Simulation summary

DFT (r2SCAN) run on NaMgSb (space group F-43m) finished: volume = 27.8 Å³ per atom; vs measured: NaMgSb (P4/nmm): volume = 27.57 Å³/atom (diffraction)
DFT (r2SCAN) run on NaLiEr2Te4 (space group R-3m) finished: volume = 29.8 Å³ per atom
PBE+D3(BJ) run on ZnSiN2 (space group R3m) finished: volume = 10.5 Å³ per atom
WC run on CuTiS2 (space group P-3m1) finished: volume = 14.8 Å³ per atom
r2SCAN+rVV10 run on NaSrPo3 (space group Cmcm) finished: volume = 34.9 Å³ per atom
hybrid DFT (HSE06) run on SrCuSeF (space group P4/nmm) finished: volume = 18.4 Å³ per atom; vs measured: volume = 18.25 Å³/atom (diffraction)
r2SCAN+rVV10 run on AgIrP2Se6 (space group P-31c) finished: volume = 23.1 Å³ per atom
MEAM (force field) run on Pt2Al3 (space group P-3m1), -1.6% (0001) biaxial strain finished: volume = 15.9 Å³ per atom